Crystal & Symmetry & Case & experiment & Theory & Volume [Å³/atom] \\
\hline
orthorhombic Sc3AlC4 & Immm & - & - & GGA-PBEsol & 11.3 \\
Lu0.25Y0.75VO3 & Pnma & random substitutional alloy & - & r2SCAN+U & 11.2 \\
cubic beryllium telluride & F-43m & ε_[110] = -0.75%, uniaxial & - & HSE06 & 22.2 \\
rhombohedral Te2Se & R3m & - & - & r2SCAN+rVV10 & 30.9 \\
half-Heusler LiInGe & - & - & - & r2SCAN+D3(BJ) & 20.6 \\
Tl2ReCl2F4 & C2/m & - & - & r2SCAN+rVV10 & 19.6 \\
rhombohedral barium plumbate & R3m & - & BaPbO3 (C2/m): volume = 15.47 Å³/atom (diffraction) & SevenNet-0 (machine-learned potential) & 16.6 \\
rock-salt HgO & Fm-3m & started as rocksalt & HgO (Imm2): volume = 16.13 Å³/atom (diffraction) & r²SCAN & 14.5 \\
monoclinic Nb10CoRh & C2/m & - & - & r²SCAN & 16.9 \\
InWO4 & Pnma & - & - & r²SCAN & 16.5 \\
Ti3Co3Si2Ge & P-6 & - & - & MACE-MPA-0 (machine-learned potential) & 13.2 \\
ScInS2 & R-3m & -1% biaxial strain in the (0001) plane & - & HSE06 & 22.4 \\
Na2GeO3 & Cmc21 & - & volume = 13.83 Å³/atom (diffraction) & GGA-PBEsol & 13.9 \\
orthorhombic TiPtO4 & Cmmm & - & - & r2SCAN+D3(BJ) & 10.7 \\
rhombohedral Sn7SSe4Te2 & R-3m & - & - & MACE-MPA-0 (machine-learned potential) & 28.6 \\
Ru2VGe & Fm-3m & - & - & LDA & 12.9 \\
tetragonal BaPd2PtAs2 & I4/mmm & - & - & r²SCAN & 23.3 \\
trigonal SrMnPoO6 & P312 & - & - & r²SCAN & 14.2 \\
Nb3W2 & R-3m & - & - & GGA-PBEsol & 16.7 \\
monoclinic Ba4CoNi3Ga8 & Cm & - & - & GGA-PBEsol & 21.1 \\
tetragonal NbZnAl2 & I-4m2 & - & - & r²SCAN & 15.6 \\
rhombohedral Co4Be2Ge3 & R-3m & - & - & r²SCAN & 11.1 \\
monoclinic GeTiO4 & Cc & -2% biaxial strain parallel to (100) & - & GGA-PBEsol & 20.4 \\
orthorhombic CsHoZnTe3 & Cmcm & - & volume = 35.31 Å³/atom (153 K, diffraction) & RPBE & 40.1 \\